{"formula": "Heusler TiCu2In", "sg": "Fm-3m", "xc": "PET-OMAD-S (machine-learned potential)", "lowest optical phonon at the zone centre (negative if imaginary) [cm⁻¹]": 135.5, "mean linear thermal expansion coefficient at 300 K [10⁻⁶/K]": 15.07, "mean Grüneisen parameter at 300 K": 2.095, "heat capacity at constant pressure at 300 K [J/(mol K)]": 97.72, "entropy at 298.15 K [J/(mol K)]": 143.24}
{"formula": "NaSn2As2", "sg": "R-3m", "xc": "PBEsol with the coupling to phonons", "Sommerfeld coefficient γ [mJ/(mol K²)]": 6.76, "expt.": "Sommerfeld coefficient = 3.97 mJ/(mol K²) (by relaxation calorimetry, on single crystals)"}
{"formula": "cubic ordered Hf0.25Zr0.75C", "sg": "Pm-3m, No. 221", "xc": "PET-OMAD-S (machine-learned potential)", "mean linear thermal expansion coefficient at 300 K [10⁻⁶/K]": 4.609, "mean Grüneisen parameter at 300 K": 1.244, "heat capacity at constant pressure at 300 K [J/(mol K)]": 38.32, "entropy at 298.15 K [J/(mol K)]": 36.26}
{"formula": "tetragonal ScAl2N3", "sg": "I-4m2, No. 119", "xc": "PET-OMAD-S (machine-learned potential)", "lowest optical phonon at the zone centre (negative if imaginary) [cm⁻¹]": 209.8, "mean linear thermal expansion coefficient at 300 K [10⁻⁶/K]": 3.673, "mean Grüneisen parameter at 300 K": 0.810, "heat capacity at constant pressure at 300 K [J/(mol K)]": 100.26, "entropy at 298.15 K [J/(mol K)]": 75.78}
{"formula": "cubic Ba3PbF8", "sg": "Pm-3m, No. 221", "xc": "PBEsol", "mean linear thermal expansion coefficient at 300 K [10⁻⁶/K]": 20.88, "mean Grüneisen parameter at 300 K": 1.997, "heat capacity at constant pressure at 300 K [J/(mol K)]": 290.4, "entropy at 298.15 K [J/(mol K)]": 398.3}
{"formula": "ErPdB4", "sg": "I4/mmm", "xc": "a learned potential, harmonic, at constant volume, on a structure that the potential relaxed and DFT didn't", "harmonic heat capacity at 298 K by a learned potential [J/(mol K)]": 101.4}
{"formula": "rhombohedral Lu2SF4", "sg": "R-3m, No. 166", "xc": "r2SCAN+rVV10, harmonic", "ratio of the lowest phonon gap's upper edge to its lower (1 if there is no gap) by r2SCAN": 1, "zero-point energy by r2SCAN [meV per atom]": 47.4, "vibrational entropy at 298 K by r2SCAN [J/(mol K)]": 184.1}
{"formula": "rock-salt PbS", "xc": "LDA", "mean linear thermal expansion coefficient at 300 K [10⁻⁶/K]": 16.52, "mean Grüneisen parameter at 300 K": 2.018, "heat capacity at constant pressure at 300 K [J/(mol K)]": 49.62, "entropy at 298.15 K [J/(mol K)]": 86.66, "expt.": "linear thermal expansion coefficient = 19 10⁻⁶/K (cubic, single crystal), Grüneisen parameter = 1.9 (polycrystal, 340 K, approximate value), heat capacity = 49 J/(mol K) (298 K), standard entropy = 91.2 J/(mol K) (298.15 K, evaluated compilation)"}
{"formula": "rhombohedral Bi", "sg": "R-3m, No. 166", "case": "at 2 gigapascals", "xc": "PET-OMAD-S (machine-learned potential)", "lowest optical phonon at the zone centre (negative if imaginary) [cm⁻¹]": 55.25, "mean linear thermal expansion coefficient at 300 K [10⁻⁶/K]": 7.158, "mean Grüneisen parameter at 300 K": 0.761, "heat capacity at constant pressure at 300 K [J/(mol K)]": 24.77, "entropy at 298.15 K [J/(mol K)]": 53.83, "expt.": "Bi (R-3m) at ambient pressure: linear thermal expansion coefficient = 13.4 10⁻⁶/K (polycrystal, 298 K, CRC Handbook value), Grüneisen parameter = 1.11 (298 K), heat capacity = 26 J/(mol K) (273 to 373 K, mean over range); Bi (metallic, R-3m) at ambient pressure: standard entropy = 13.6 cal/(mol K) (298 K)"}
{"formula": "cubic Li2IrGa", "sg": "F-43m, No. 216", "xc": "PET-OMAD-S (machine-learned potential)", "lowest optical phonon at the zone centre (negative if imaginary) [cm⁻¹]": 172.6, "mean linear thermal expansion coefficient at 300 K [10⁻⁶/K]": 12.91, "mean Grüneisen parameter at 300 K": 1.422, "heat capacity at constant pressure at 300 K [J/(mol K)]": 87.64, "entropy at 298.15 K [J/(mol K)]": 107.84}
{"formula": "SnSiO4", "sg": "I41/a", "xc": "PBEsol", "lowest optical phonon at the zone centre (negative if imaginary) [cm⁻¹]": 156.8, "mean linear thermal expansion coefficient at 300 K [10⁻⁶/K]": 6.533, "mean Grüneisen parameter at 300 K": 1.317, "heat capacity at constant pressure at 300 K [J/(mol K)]": 102.30, "entropy at 298.15 K [J/(mol K)]": 87.54}
{"formula": "CdO", "sg": "Fm-3m", "xc": "PBE", "mean linear thermal expansion coefficient at 300 K [10⁻⁶/K]": 14.02, "mean Grüneisen parameter at 300 K": 1.998, "heat capacity at constant pressure at 300 K [J/(mol K)]": 46.26, "entropy at 298.15 K [J/(mol K)]": 58.94, "expt.": "linear thermal expansion coefficient = 14 10⁻⁶/K (NaCl type, 300 to 770 K, dilatometer), heat capacity = 43.43 J/(mol K) (B1, 298 K), standard entropy = 54.8 J/(mol K) (monteponite, 298.15 K)"}
{"formula": "zircon-type ScPO4", "sg": "I41/amd, No. 141", "xc": "PET-OMAD-S (machine-learned potential)", "entropy at 298.15 K [J/(mol K)]": 84.78}
{"formula": "tetragonal TiNbH4", "sg": "P4/mmm, No. 123", "xc": "PBE", "mean linear thermal expansion coefficient at 300 K [10⁻⁶/K]": 5.207, "mean Grüneisen parameter at 300 K": 1.174, "heat capacity at constant pressure at 300 K [J/(mol K)]": 58.380, "entropy at 298.15 K [J/(mol K)]": 63.12}
{"formula": "chalcopyrite CuGaS2", "sg": "I-42d, No. 122", "xc": "PBEsol", "lowest optical phonon at the zone centre (negative if imaginary) [cm⁻¹]": 84.50, "mean linear thermal expansion coefficient at 300 K [10⁻⁶/K]": 7.449, "mean Grüneisen parameter at 300 K": 0.965, "heat capacity at constant pressure at 300 K [J/(mol K)]": 90.12, "entropy at 298.15 K [J/(mol K)]": 117.52, "expt.": "linear thermal expansion coefficient = 8.83 10⁻⁶/K (295 K, quoted from Yamamoto et al. 1979), heat capacity = 89.2 J/(mol K) (single crystal)"}
{"formula": "triclinic NaHg2AlBr6", "sg": "P1, No. 1", "xc": "a learned potential, harmonic, on a structure that the potential relaxed and DFT didn't", "ratio of the lowest phonon gap's upper edge to its lower (1 if there is no gap) by a learned potential": 1.09, "zero-point energy by a learned potential [meV per atom]": 22.7, "vibrational entropy at 298 K by a learned potential [J/(mol K)]": 485}
{"formula": "xenotime-type LuAsO4", "xc": "PBEsol", "lowest optical phonon at the zone centre (negative if imaginary) [cm⁻¹]": 85.48, "mean linear thermal expansion coefficient at 300 K [10⁻⁶/K]": 3.823, "mean Grüneisen parameter at 300 K": 0.669, "heat capacity at constant pressure at 300 K [J/(mol K)]": 111.96, "entropy at 298.15 K [J/(mol K)]": 120.66}
{"formula": "cubic HfB12", "sg": "Fm-3m, No. 225", "xc": "PBEsol, harmonic", "ratio of the lowest phonon gap's upper edge to its lower (1 if there is no gap) by PBEsol": 1.7, "zero-point energy by PBEsol [meV per atom]": 118.3, "vibrational entropy at 298 K by PBEsol [J/(mol K)]": 130, "harmonic heat capacity at 298 K by PBEsol [J/(mol K)]": 165}
{"formula": "tetragonal HgZn2SSe2", "sg": "I-4m2, No. 119", "xc": "PBEsol", "lowest optical phonon at the zone centre (negative if imaginary) [cm⁻¹]": 29.64, "mean linear thermal expansion coefficient at 300 K [10⁻⁶/K]": 5.723, "mean Grüneisen parameter at 300 K": 0.651, "heat capacity at constant pressure at 300 K [J/(mol K)]": 141.90, "entropy at 298.15 K [J/(mol K)]": 232.14}
{"formula": "B1 NbC", "xc": "PBEsol", "mean linear thermal expansion coefficient at 300 K [10⁻⁶/K]": 5.377, "mean Grüneisen parameter at 300 K": 1.858, "heat capacity at constant pressure at 300 K [J/(mol K)]": 37.32, "entropy at 298.15 K [J/(mol K)]": 34.06, "expt.": "linear thermal expansion coefficient = 6.65 10⁻⁶/K (face-centred cubic), heat capacity = 36.8 J/(mol K) (B1), standard entropy = 8.38 cal/(mol K) (NaCl type, 298 K)"}
{"formula": "tetragonal YAu2", "sg": "I4/mmm, No. 139", "xc": "PBEsol", "lowest optical phonon at the zone centre (negative if imaginary) [cm⁻¹]": 79.67, "mean linear thermal expansion coefficient at 300 K [10⁻⁶/K]": 13.25, "thermal expansion coefficient across the c axis at 300 K [10⁻⁶/K]": 14.88, "thermal expansion coefficient along the c axis at 300 K [10⁻⁶/K]": 9.990, "mean Grüneisen parameter at 300 K": 2.233, "heat capacity at constant pressure at 300 K [J/(mol K)]": 75.72}
{"formula": "rock-salt ZrN", "xc": "PBEsol", "mean linear thermal expansion coefficient at 300 K [10⁻⁶/K]": 6.108, "mean Grüneisen parameter at 300 K": 1.778, "heat capacity at constant pressure at 300 K [J/(mol K)]": 39.92, "entropy at 298.15 K [J/(mol K)]": 37.44, "expt.": "linear thermal expansion coefficient = 7.24 10⁻⁶/K (293 to 1373 K, 4.4% porosity), heat capacity = 40.38 J/(mol K) (NaCl type, 298.16 K), standard entropy = 38.89 J/(mol K) (298 K)"}
{"formula": "TaNbN2I2", "sg": "Pmm2", "xc": "PET-MAD, harmonic, at constant volume, on a structure that the potential relaxed and DFT didn't", "harmonic heat capacity at 298 K by a learned potential [J/(mol K)]": 126.6}
{"formula": "K2MgZnF6", "sg": "Fm-3m", "xc": "PET-OMAD-S (machine-learned potential)", "mean linear thermal expansion coefficient at 300 K [10⁻⁶/K]": 17.68, "mean Grüneisen parameter at 300 K": 1.404, "heat capacity at constant pressure at 300 K [J/(mol K)]": 226.3, "entropy at 298.15 K [J/(mol K)]": 276.8}
{"formula": "tetragonal MgRuSb", "sg": "P4/nmm, No. 129", "xc": "a learned potential, quasi-harmonic to first order, at constant pressure, on a structure that the potential relaxed and DFT didn't", "heat capacity at constant pressure at 300 K by a learned potential [J/(mol K)]": 70.8}
{"formula": "tetragonal ordered Ta0.75Nb0.25C", "sg": "P4/mmm, No. 123", "xc": "PET-OMAD-S (machine-learned potential)", "lowest optical phonon at the zone centre (negative if imaginary) [cm⁻¹]": 90.95, "mean linear thermal expansion coefficient at 300 K [10⁻⁶/K]": 6.492, "thermal expansion coefficient across the c axis at 300 K [10⁻⁶/K]": 6.343, "thermal expansion coefficient along the c axis at 300 K [10⁻⁶/K]": 6.790, "mean Grüneisen parameter at 300 K": 2.076, "heat capacity at constant pressure at 300 K [J/(mol K)]": 37.46}
{"formula": "tetragonal CsTa2O5H", "sg": "I41md, No. 109", "xc": "a learned potential, harmonic, on a structure that the potential relaxed and DFT didn't", "ratio of the lowest phonon gap's upper edge to its lower (1 if there is no gap) by a learned potential": 1.1, "zero-point energy by a learned potential [meV per atom]": 76.8, "vibrational entropy at 298 K by a learned potential [J/(mol K)]": 209.7}
{"formula": "hexagonal CdSe", "sg": "P63/mmc, No. 194", "xc": "PBEsol", "entropy at 298.15 K [J/(mol K)]": 92.52, "expt.": "CdSe (P63mc): standard entropy = 80.3 J/(mol K) (298 K)"}
{"formula": "alpha-BeSO4", "xc": "PET-OMAD-S (machine-learned potential)", "lowest optical phonon at the zone centre (negative if imaginary) [cm⁻¹]": 177.4, "mean linear thermal expansion coefficient at 300 K [10⁻⁶/K]": 7.165, "thermal expansion coefficient across the c axis at 300 K [10⁻⁶/K]": 13.43, "thermal expansion coefficient along the c axis at 300 K [10⁻⁶/K]": -5.358, "mean Grüneisen parameter at 300 K": 0.318, "heat capacity at constant pressure at 300 K [J/(mol K)]": 86.40, "expt.": "heat capacity = 85.7 J/(mol K) (tetragonal, single crystal, 298 K)"}
{"formula": "tetragonal K2HgSnTe4", "sg": "I-42m, No. 121", "xc": "PET-OMAD, quasi-harmonic to first order, at constant pressure (on a structure that the potential relaxed and DFT didn't)", "heat capacity at constant pressure at 300 K by a learned potential [J/(mol K)]": 204.8}
{"formula": "hexagonal Ir3Ni", "sg": "P-6m2, No. 187", "xc": "PET-OMAD-S (machine-learned potential)", "lowest optical phonon at the zone centre (negative if imaginary) [cm⁻¹]": 87.71, "mean linear thermal expansion coefficient at 300 K [10⁻⁶/K]": 7.454, "thermal expansion coefficient across the c axis at 300 K [10⁻⁶/K]": 5.924, "thermal expansion coefficient along the c axis at 300 K [10⁻⁶/K]": 10.51, "mean Grüneisen parameter at 300 K": 2.486, "heat capacity at constant pressure at 300 K [J/(mol K)]": 96.52}
{"formula": "tetragonal GaBAs2", "sg": "P-4m2, No. 115", "xc": "PBEsol", "entropy at 298.15 K [J/(mol K)]": 99.40}